First-principles data

Task: estimate the r2SCAN meta-GGA result for La4AuSn8 (Pmm2, No. 25) (remark: metallic, and in good metals electrons carry most of the heat).
Answer: bulk modulus divided by modulus of rigidity 1.78, longitudinal wave speed c_L 3.69 km s⁻¹, transverse sound velocity 2.09 km s⁻¹, mean sound velocity v_m 2.32 km s⁻¹, T_D 225 K and glass limit of κ_lat 0.46 W/mK

Q: What does r2SCAN meta-GGA give for Y4NiRu2 (R-3m, No. 166)?
A: The CIE L* is 76, the CIELAB red-green coordinate a* is 2, the CIE b* is 5 and the CIE 1976 a,b chroma is 6.

Q: What does r2SCAN+rVV10 shifted to the HSE06 gap give for Bi2Te3 (C2/m, No. 12)?
A: The real part of the refractive index at 589 nm with the electric field 32° off the a axis is 3.24, the refractive index n along [010] at λ = 589 nm is 6.59 and the refractive index n for 589 nm light polarised at 37° to the c axis is 6.62.
Experiment gives Bi2Te3 (phase not stated) a refractive index of 9.2 (single crystal, in the basal plane, over 8-14 um wavelength).

Q: What does PET-OMat-S (machine-learned potential) give for Mn3Ir (I4/mmm, No. 139)?
A: The lowest optical phonon frequency at Γ (imaginary shown as negative) is 113.7 cm-1.

Task: estimate the r2SCAN+rVV10 result for Ba2Cu (I4/mmm, No. 139).
Answer: ε_1 at 633 nm -3.4 and absorptive part ε_2 of the complex permittivity for 633 nm light 6.4

Task: estimate the r2SCAN meta-GGA result for the (21-30) surface of SrNbON (P63mc).
Answer: workfunction 2.5 eV

Task: estimate the r2SCAN+rVV10 with HSE06 band edges result for Zn3Mo2O9 (001) grown on SrCl2 (110).
Answer: valence band lineup (Zn3Mo2O9 measured from SrCl2) 0.288 eV and conduction band lineup (Zn3Mo2O9 measured from SrCl2) -1.95 eV

Q: What does HSE06 hybrid DFT give for Bi2MnPd3O8 (P-1)?
A: The highest Mn on-site moment magnitude within atom-centered spheres is 3.17 Bohr magnetons and the highest Pd on-site moment magnitude within atom-centered spheres is 0.23 Bohr magnetons.

Task: estimate the r2SCAN meta-GGA result for V6ZnAl5 (Immm, No. 71).
Answer: worst-axis ρ_0λ 43.9 ×10⁻¹⁶ Ω m²

Task: estimate the DFT (PBEsol) result for TiCoSi (Pnma, No. 62).
Answer: average volume per atom 13 A^3/atom

Task: estimate the RPA@r2SCAN result for Nb2MoNi (Fm-3m, No. 225).
Answer: enthalpy of formation 0.0 eV per atom

Q: What does r2SCAN meta-GGA give for Co4Sn5 (Pnma)?
A: The maximum local magnetic moment is 1.28 Bohr magnetons, the saturation magnetization is 0.00 T, the magnitude of the spin polarization at the Fermi level is 0.00 % and the energy change from FM to the most stable non-FM ordering is -21 meV per magnetic atom.

Task: estimate the r2SCAN meta-GGA result for orthorhombic ZnSb (Pbca) (at 300 K).
Answer: a-axis lattice thermal conductivity 2.2 W/mK, lattice contribution to the b-axis thermal conductivity 2.8 W/mK and lattice thermal conductivity along the c axis 2.7 W/mK
Experiment gives it a thermal conductivity of 0.03 W/(cm K), or 3 W/(m K) (298 K, electrical conductivity 556 S/cm) and a thermal conductivity of 1.6 W/(m K) (thermoelectric material).

Task: estimate the r2SCAN meta-GGA result for Li8AuIn2 (R-3m).
Answer: calculated band gap 0.0 eV

Task: estimate the r2SCAN+U result for YVO3 (Imma, No. 74).
Answer: antiferromagnetic transition temperature 155 K, mean-field critical temperature 219 K, Weiss temperature 94 K, energy width of the spin-wave spectrum 102 meV and spin-wave velocity v_sw (maximum) 10 km s⁻¹
When YVO3 (Pnma) is measured, the highest magnon energy is 35 meV (roughly, at 5 K, by inelastic neutron scattering, on a powder). When YVO3 (perovskite) is measured, the Néel temperature is 115 K (onset of C-type order; changes to G-type at 77 K).

Q: What does r2SCAN with HSE06 band edges give for indium substituting for aluminum (InAl) in sapphire (Al2O3)?
A: The unpaired electron number in the q = 0 state is 0.00, the unpaired electron number in the q = -1 state is 1 and the unpaired electron number in the q = -2 state is 0.00.